{"formula": "Cl1 O2 Ra1 Sb1", "sg": "Cmcm, No. 63", "case": "121Sb Mössbauer spectroscopy", "xc": "r²SCAN", "isomer shift (IS) at the Sb site relative to InSb [mm/s]": -2.32, "antimony nuclear quadrupole coupling e²Qq [mm/s]": 13.08, "principal component of the electric field gradient at the antimony site [×10²¹ V/m²]": -29.8, "asymmetry parameter of the electric field gradient at Sb": 0.29}
{"formula": "Be1 H6 Rb4", "sg": "Cm, No. 8", "xc": "r²SCAN", "ΔE_hull [meV/atom]": 60, "cohesion energy [eV atom⁻¹]": 2.16, "D_calc [g/cc]": 2.50}
{"formula": "Li2 Mg1 Si1", "sg": "P-43m, No. 215", "case": "interstitial Mg, at the defect's most favorable μ limit", "xc": "r²SCAN with HSE06 band edges", "remark": "further charges may be stable", "formation energy in the +1 charge state with the Fermi level at the valence band maximum [eV]": 2.44, "formation energy in the 0 charge state with the Fermi level at the valence band maximum [eV]": 2.91}
{"formula": "C1 Sb1 Zr3", "sg": "Cmcm, No. 63", "xc": "r²SCAN", "PDOS(E_F) of zirconium 4d orbitals per eV per atom of Zr": 0.64, "PDOS(E_F) of carbon 2p orbitals per eV per atom of C": 0.079, "PDOS(E_F) of antimony 5s orbitals per eV per atom of Sb": 0.009, "PDOS(E_F) of antimony 5p orbitals per eV per atom of Sb": 0.093}
{"formula": "As₂Se₃(010) covered by Sr₂SnS₄(100)", "xc": "r²SCAN+rVV10", "work of separation [J/m^2]": 0.39, "shortest film–substrate distance [Å]": 3.05, "interface dipole Δ [eV]": -0.28}
{"formula": "Al1 Ga2 Sc2", "sg": "P4/mbm, No. 127", "xc": "r²SCAN", "DOS at the Fermi level [per eV per atom]": 0.54}
{"formula": "Sn4 Sr1", "sg": "Cmcm, No. 63", "xc": "r²SCAN", "calculated bandgap energy [eV]": 0.00, "experiment": "band gap = 0 eV (a metal, no gap)"}
{"formula": "H6 K2 O6 Po1", "sg": "R-3, No. 148", "xc": "r²SCAN shifted to the HSE06 gap+SOC", "direct absorption edge (α = 1 μm⁻¹) [eV]": 3.70, "calculated onset–gap separation (E_onset − E_gap) [eV]": 0.26, "direct absorption edge (α = 10 μm⁻¹) [eV]": 3.84, "589 nm absorption coefficient due to k-conserving transitions [per μm]": 0.00, "limiting efficiency of a 0.5-micrometre-thick solar cell based on the direct absorption spectrum [%]": 0.5}